Calculations on VCuZn2 (P4/mmm) with r2SCAN yield an orbital-resolved DOS at E_F for V 3d (eV⁻¹ per V atom) of 0.66, an orbital-resolved DOS at E_F for Cu 3d (eV⁻¹ per Cu atom) of 0.058 and an orbital-resolved DOS at E_F for Zn 3d (eV⁻¹ per Zn atom) of 0.007. With r2SCAN, we obtain for Ta2Nb3W3 (Immm) a resistivity × MFP, worst axis of 9.28 ×10⁻¹⁶ Ω m². Calculations on the tetragonal Ga6NiCe(112) surface (P4/mmm) with r2SCAN yield a surface energy per unit area of 1.03 J/m^2. Calculations on orthorhombic BiSc6P4 (Cmcm) with r2SCAN yield an imaginary part of the interband dielectric function at 0.5 eV of 30, an imaginary part of the interband dielectric function at 0.75 eV of 15, an imaginary part of the interband dielectric function at 1 eV of 11, an imaginary part of the interband dielectric function at 1.25 eV of 9.2, an imaginary part of the interband dielectric function at 1.5 eV of 9.0 and an imaginary part of the interband dielectric function at 2 eV of 14. With rev-vdW-DF2, we obtain for triclinic KCl5 (P-1) a mass per unit volume of 2.17 g/cm3 and a formation energy with respect to competing phases of 33 meV per atom. Calculations on tetragonal Sc2Cu2YTe2O4 (I4/mmm) with rev-vdW-DF2 yield an atomic volume of 16.4 A^3/atom. Calculations on monoclinic In2ScYTe4 (P2/m) with r2SCAN+rVV10 yield an imaginary part of the interband dielectric function at 0.5 eV of 0.07, an imaginary part of the interband dielectric function at 0.75 eV of 0.16, an imaginary part of the interband dielectric function at 1 eV of 0.46, an imaginary part of the interband dielectric function at 1.25 eV of 1.3, an imaginary part of the interband dielectric function at 1.5 eV of 3.4 and an imaginary part of the interband dielectric function at 2 eV of 5.6. Calculations on C14H8S2 (P21/c) with HSE06 yield a computed band gap E_g of 3.37 eV. Experiment gives it an optical gap of 3.25 eV (powder, absorption edge in diffuse reflectance).